{"compound": "Li₃PSe₄", "space_group": "Pmn2₁, No. 31", "system": "under 6 GPa", "method": "HSE06 hybrid DFT", "calculated E_gap [eV]": 2.96}
{"compound": "TiTaC₂", "space_group": "P4/mmm, No. 123", "system": "dilute Au solute", "method": "r2SCAN meta-GGA", "remark": "it replaces C; with a chemical potential of -0.82 eV for the replaced atom", "solution energy referenced to the solute's elemental chemical potential [eV]": 3.60}
{"compound": "SrCaSn", "space_group": "Pnma, No. 62", "system": "Ce-for-Ca substitution (Ce_Ca)", "method": "r²SCAN with HSE06 band edges", "remark": "further charges may be stable", "number of unpaired electrons in the +1 charge state": 1}
{"compound": "KFe₂As₂", "space_group": "I4/mmm, No. 139", "method": "r2SCAN meta-GGA", "minimum iron–arsenic bond distance d_min [Å]": 2.43, "minimum potassium–arsenic bond distance d_min [Å]": 3.47}
{"compound": "Ba₆Ni₅O₁₅", "space_group": "R32, No. 155", "method": "PBEsol+U", "remark": "without LO-TO splitting", "maximum zone-center phonon frequency (no LO-TO splitting) [cm-1]": 637}
{"compound": "Cu₂GaTe₃", "space_group": "Cc, No. 9", "method": "r²SCAN+rVV10", "mean energy of the filled tellurium 5s states measured from the Fermi level [eV]": -11.49, "number of electrons in occupied 5p states per Te atom": 4.5, "mean energy of the filled tellurium 5p states measured from the Fermi level [eV]": -3.01}
{"compound": "L-SbOF", "space_group": "Pnma, No. 62", "system": "N-for-O substitution (N_O), growth conditions giving the lowest defect formation energy", "method": "r²SCAN+rVV10 with HSE06 band edges", "formation energy (charge +3, Fermi level at VBM) [eV]": 2.61, "formation energy (charge +2, Fermi level at VBM) [eV]": 2.98, "formation energy (charge +1, Fermi level at VBM) [eV]": 2.88, "formation energy (charge 0, Fermi level at VBM) [eV]": 3.02, "formation energy (charge -1, Fermi level at VBM) [eV]": 4.14}
{"compound": "Cd₄MgZnSe₅Te", "space_group": "Cm, No. 8", "system": "biaxial ε∥ = -3%, (001) plane", "method": "DFT (PBEsol)", "volume per atom [Å^3/atom]": 27.0}
{"compound": "MgHfCl₆", "space_group": "P3̄1c, No. 163", "method": "a hybrid's calculation of manganese's light (HSE06 ΔSCF on r²SCAN+U's structure, scaled to measurement)", "Eem(Mn²⁺) [eV]": 1.864}
{"compound": "Y2O2S", "space_group": "Immm", "method": "r2SCAN meta-GGA", "sulfur electric field gradient (Vzz) [×10²¹ V/m²]": 1.28, "S quadrupolar asymmetry parameter ηQ": 0.16, "S quadrupolar coupling magnitude [MHz]": 2.15, "highest zero-field quadrupole resonance frequency of the S nuclei [MHz]": 1.08}
{"compound": "Sc₅Co₂In₄", "space_group": "Pbam, No. 55", "method": "r2SCAN meta-GGA", "rigidity modulus [GPa]": 52, "Young's modulus E [GPa]": 130}
{"compound": "B₃N₂P", "space_group": "Fmm2, No. 42", "system": "under 1 GPa", "method": "HSE06+D3(BJ)", "calculated Eg^dir [eV]": 1.397, "median optical excitation energy [eV]": 6.125}